First-principles data

r²SCAN run on CeIrAl₄Si₂ (space group P4/mmm) finished: average Bader volume of Ce = 21.2 Å³, average Bader volume of Ir = 40.3 Å³, average Bader volume of Al = 7.2 Å³, average Bader volume of Si = 26.7 Å³
r²SCAN run on Sc₃Ni₆Zn₂In (space group Immm) finished: density = 7.267 g cm⁻³, mean distance to the closest neighbouring atom = 2.574 Å, lattice parameter a = 4.287 Å, length of lattice vector b = 6.073 Å, length of lattice vector c = 12.86 Å, average distance between In and its 8 nearest neighbours = 2.692 Å
Meep, on r2SCAN run on Co₃Al₂B₂ (space group Cmmm), gap: HSE06, wavelength: 248, period: 100, width: 30, height: 200 finished: WGP extinction ratio at 248 nm = 58.5 dB, TM transmittance of the wire-grid polarizer at 248 nm = 30 %
r2SCAN with HSE06 band edges run on TiPt₃/Ga₂AsP(001) Schottky contact (remark: this method failed its lab check) finished: Schottky barrier Φn = 1.28 eV, Schottky barrier Φp = 0.53 eV
r2SCAN+rVV10 run on TaNi2Se2S (space group P21/m) finished: ρλ product along the least favorable axis = 90.4 ×10⁻¹⁶ Ω m²
DD-RSH-CAM run on ScTaO₄ (space group Pnc2), interstitial H atom finished: donor level (+1/0) above Ev = 5.47 eV, donor level (+1/0) below Ec = 0.89 eV, acceptor level (0/-1) above Ev = 5.50 eV, acceptor level (0/-1) below Ec = 0.85 eV
HSE run on alumotantite (AlTaO₄), (110) surface, outermost layer O, subsurface Al, from the bulk band edges finished: E_vac − E_CBM = 3.61 eV
r²SCAN run on Ba₃MoO₆ (space group R3̄), at 300 K finished: upper cut-off frequency enclosing 50% of the integrated spectral thermal conductivity κ(ω) for 100 nm grains = 41 cm⁻¹, upper cut-off frequency enclosing 90% of the integrated spectral thermal conductivity κ(ω) for 100 nm grains = 118 cm⁻¹
r2SCAN+U and HSE06 run on BaLaMnNbO₆ (space group P1) (remark: signs depend on the cell's orientation) finished: piezoelectric matrix element d11 (strain-charge form) = 0.7 pC/N, piezoelectric matrix element d12 (strain-charge form) = -1.8 pC/N, piezoelectric matrix element d13 (strain-charge form) = 1.6 pC/N, piezoelectric matrix element d14 (strain-charge form) = 0.2 pC/N, piezoelectric matrix element d15 (strain-charge form) = -4.6 pC/N, piezoelectric matrix element d16 (strain-charge form) = -3.6 pC/N
r²SCAN run on Hf₂Al₃C₄ (space group P6₃/mmc), interstitial O atom finished: volume occupied by a single inserted O atom = 8.6 Å³, M_tot(host cell + one O atom) − M_tot(host cell) = 0.00 μ_B
r²SCAN run on Ti6ON (space group P-31c) finished: average volume per atom = 13.6 A^3/atom
r²SCAN run on Zn₂SiO₄ phase II, at 9 GPa finished: average volume per atom = 10.7 A^3/atom; vs observed: Zn2SiO4 (R-3) at ambient pressure: volume 12.46 Å³/atom (diffraction)
r²SCAN run on Y₂ScNi₂ (space group C2/m) finished: density of states at the Fermi energy = 0.74 per eV per atom
r²SCAN run on Cu₃ScSe₃ (space group R3̄) finished: average QTAIM charge of Cu = 0.39 e, average QTAIM charge of Sc = 1.74 e, average QTAIM charge of Se = -0.97 e
r2SCAN+U run on Zn2Mn(PO4)2 (space group P21/c), at 300 K finished: cubic-to-harmonic force ratio in percent at classical thermal displacements = 14, four-phonon percentage of the total scattering rate of heat-carrying phonons = 25, percentage of κ_lat carried by phonon coherences = 21
r2SCAN+rVV10 run on amorphous (HfO₂)₀.₈₅₁(Sc₂O₃)₀.₁₄₉ (remark: a learned potential made the glass) finished: minimum thermal conductivity at room temperature (Cahill-Pohl model) = 0.94 W m-1 K-1, glass-limit thermal conductivity from Cahill's formula for T ≫ ΘD = 1.1 W m-1 K-1, longitudinal acoustic velocity = 4.92 km/s, S-wave velocity = 2.58 km/s
r2SCAN+U+rVV10 shifted to the HSE06 gap run on Rb₃FeBr₅ (space group Ibam) finished: index of refraction for a-polarized light (589 nm) = 1.75, real part of the refractive index for E ∥ b at 589 nm = 1.74, nc(589 nm) = 1.76
r2SCAN+rVV10 run on RbScP2S6 (space group Fdd2) finished: distance to the convex hull = 11 meV/atom, E_coh = 4.09 eV per atom, density = 2.22 g cm⁻³
r²SCAN run on RbCr5Se8 (space group C2/m) finished: u_rms(Rb) along a at 298 K = 0.255 Å, rms vibrational amplitude of Rb in the b direction at 298 K = 0.138 Å, square root of the c-axis mean-square displacement (MSD) of Rb at 298 K = 0.188 Å, u_rms(Cr) along a at 298 K = 0.084 Å, rms vibrational amplitude of Cr in the b direction at 298 K = 0.079 Å, square root of the c-axis mean-square displacement (MSD) of Cr at 298 K = 0.085 Å
HSE run on MnOs₂F₁₂ (space group P1̄) finished: computed bandgap energy = 3.37 eV
r²SCAN run on CoCu₇Ga₈Al₈ (space group F4̄3m) finished: bandwidth of hyperbolic dispersion = 0.00 eV, C*ab = 10, CIE 1976 lightness (L*) = 76, CIE a* = 9, b* value = -5, smallest principal plasma frequency ħω_p = 6.88 eV
r²SCAN run on Ti4IrPd3 (space group P4/mmm) (remark: metallic, and in good metals electrons carry most of the heat) finished: Pugh's ductility index (B/G) = 2.61, compressional wave velocity = 5.35 km/s, transverse sound velocity = 2.70 km/s, mean sound speed = 3.02 km/s, Debye temperature θD = 362 K, minimum lattice thermal conductivity = 0.97 W m-1 K-1
r2SCAN with HSE06 band edges run on Sc₂Se₃ (space group Fddd), Sc vacancy, site 16g at 0.12 0.12 0.38, in the growth that favours it most (remark: further charges may be stable) finished: energy of defect formation with the Fermi level at the gap centre = 1.30 eV
r2SCAN+rVV10 run on C₄H₄Br₂CuN₈O₆ (space group P2₁/c) finished: magnetization M = 0.04 μ_B/atom
r2SCAN+rVV10 run on BeGa₂S₄ (space group I4̄) finished: shear modulus of elasticity = 41 GPa, Young modulus = 100 GPa
r²SCAN run on CaLaIr₄Si₄ (space group P4/mmm) finished: imaginary dielectric function ε2 (interband only) at 0.5 eV = 17, imaginary dielectric function ε2 (interband only) at 0.75 eV = 19, imaginary dielectric function ε2 (interband only) at 1 eV = 23, imaginary dielectric function ε2 (interband only) at 1.25 eV = 26, imaginary dielectric function ε2 (interband only) at 1.5 eV = 17, imaginary dielectric function ε2 (interband only) at 2 eV = 15
GGA-PBEsol run on NaBiHf₂O₆ (space group C2/m) finished: electron effective mass = 1.54 mₑ
r2SCAN+SOC run on BaGa₂Se₄ (space group Cccm), electrons as charge carriers finished: peak τ-scaled power factor σS²/τ at room temperature under the constraint abs(S) ≥ 100 μV K⁻¹ = 2.5 ×10¹⁰ W/(m K² s), peak τ-scaled power factor σS²/τ at 600 K under the constraint abs(S) ≥ 100 μV K⁻¹ = 6.8 ×10¹⁰ W/(m K² s)
r2SCAN+rVV10 run on Ba2CaAu3Bi4 (space group P-4m2) finished: optical dielectric constant (real part, 633 nm) = 5.6, imaginary part of the relative permittivity at 633 nm = 15
r²SCAN run on Ca2AcCuS4 (space group Cmcm) finished: electron effective mass = 0.52 mₑ
r2SCAN+rVV10 run on Sr₂Ge₂Se₅ (space group P2₁/c) finished: nearest-neighbour bond length d(Ge–Se) = 2.32 Å, nearest-neighbour bond length d(Sr–Se) = 3.07 Å
r2SCAN+U shifted to the HSE06 gap run on Na2BiMoF8 (space group P2/m) finished: computed optical absorption onset relative to Eg = 2.04 eV, absorption threshold for vertical transitions at α = 10 μm⁻¹ = 5.03 eV, α at 589 nm (direct transitions only) = 0.00 per μm, ideal solar cell efficiency for a 0.5 μm thick absorber with direct absorption only = 0.6 %